PdB [Cmcm] / PBEsol (remark: without LO-TO splitting) / top optical phonon: 803 cm⁻¹
Al₂Ga₃InN₆ [Pmm2] / PET-OMAD-S (machine-learned potential) (remark: without LO-TO splitting) / top optical phonon: 748 cm⁻¹
LiCd2InSe4 [I-42m] / PBEsol (remark: without LO-TO splitting) / top optical phonon: 337 cm⁻¹
wurtzite InN [P63mc] / B3LYP (remark: without LO-TO splitting) / top optical phonon: 568 cm⁻¹ [observed: InN (F-43m): highest zone-centre phonon 457 cm⁻¹ (film, Raman scattering)]
SrGeBr₆ [Fm3̄m] / HSE06 (remark: without LO-TO splitting) / top optical phonon: 208 cm⁻¹
Li₂KBP₂ [I4/mmm] / PET-OMat-S (machine-learned potential) (remark: without LO-TO splitting) / top optical phonon: 1113 cm⁻¹
Pt₂Mo [Immm], uniaxial strain ε = -2% along [010] / PET-OMAD-S (machine-learned potential) (remark: without LO-TO splitting) / top optical phonon: 194 cm⁻¹
CoHoGe [Pnma] / r2SCAN (remark: without LO-TO splitting) / top optical phonon: 223 cm⁻¹
Ni7PdSi8 [P-1] / r2SCAN (remark: without LO-TO splitting) / top optical phonon: 419 cm⁻¹
AlZn₃Pt₄ [I4/mmm] / r2SCAN (remark: without LO-TO splitting) / top optical phonon: 305 cm⁻¹
Al₂TiHf [P4/mmm], under +3% shear between [001] and [110] / r2SCAN (remark: without LO-TO splitting) / top optical phonon: 323 cm⁻¹
Sc₃AsTe₃ [P6₃/m] / r²SCAN+rVV10 (remark: without LO-TO splitting) / top optical phonon: 282 cm⁻¹
Al₃Ga₃TeSe₂S₃ [P31m], (0001) in-plane biaxial strain of +1% / r²SCAN+D3(BJ) (remark: without LO-TO splitting) / top optical phonon: 420 cm⁻¹
Sr₄SbTe₂Cl [I4/mmm], (100) in-plane biaxial strain of -2.4% / PBEsol (remark: without LO-TO splitting) / top optical phonon: 162 cm⁻¹
BaSr₄O₅ [I4/m] / MACE-MPA-0 (machine-learned potential) (remark: without LO-TO splitting) / top optical phonon: 336 cm⁻¹
YNaP₄O₁₂ [C2/c] / r²SCAN+rVV10 (remark: without LO-TO splitting) / top optical phonon: 1356 cm⁻¹
β-BeO / r²SCAN+D3(BJ) (remark: without LO-TO splitting) / top optical phonon: 1003 cm⁻¹ [observed: BeO (bromellite, P63mc): highest zone-centre phonon 1097 cm⁻¹ (Raman)]
Ga₅As₂Sb₃ [R3̄m] / PBEsol (remark: without LO-TO splitting) / top optical phonon: 154 cm⁻¹
GaCl [Cmcm], uniaxial strain ε = -0.8% along [001] / optB88-vdW (remark: doubtful: the pseudopotential, basis or grid may have caused an error; without LO-TO splitting) / top optical phonon: 307 cm⁻¹
Pd₄Pt₃Co [C2/m] / SevenNet-l3i5 (machine-learned potential) (remark: without LO-TO splitting) / top optical phonon: 214 cm⁻¹
CdHg3S3Te [Pmn21] / r2SCAN (remark: without LO-TO splitting) / top optical phonon: 272 cm⁻¹
Zn₂CdO₃ [Cmc2₁] / r2SCAN (remark: without LO-TO splitting) / top optical phonon: 557 cm⁻¹
FeRh3Al2 [P4/mmm], +3% uniaxial strain along [100], other dimensions held / PBEsol (remark: without LO-TO splitting) / top optical phonon: 360 cm⁻¹
C₄H₁₅B₁₁Br₆Pb [P1̄] / rVV10 (remark: without LO-TO splitting) / top optical phonon: 3112 cm⁻¹
MgMnSe2 [P-4m2] / r²SCAN+rVV10 (remark: without LO-TO splitting) / top optical phonon: 297 cm⁻¹
Zn₃PbS₂Se₂ [Pm] / HISS (remark: without LO-TO splitting) / top optical phonon: 335 cm⁻¹
Ca2GeO4 [Pnma] / r2SCAN (remark: without LO-TO splitting) / top optical phonon: 753 cm⁻¹
A15 V3Ge [Pm-3n], -1.5% uniaxial strain along [001] / r2SCAN (remark: without LO-TO splitting) / top optical phonon: 294 cm⁻¹
BaHfB₂O₆ [R3̄] / r2SCAN (remark: without LO-TO splitting) / top optical phonon: 1263 cm⁻¹
AuRb [Fm3̄m], at the lattice parameters of CsAu / r2SCAN (remark: without LO-TO splitting) / top optical phonon: 51 cm⁻¹
ZnGaPS [R3m] / HSEsol (remark: without LO-TO splitting) / top optical phonon: 386 cm⁻¹
SiSe [C2] / r²SCAN+rVV10 (remark: has imaginary modes; without LO-TO splitting) / top optical phonon: 518 cm⁻¹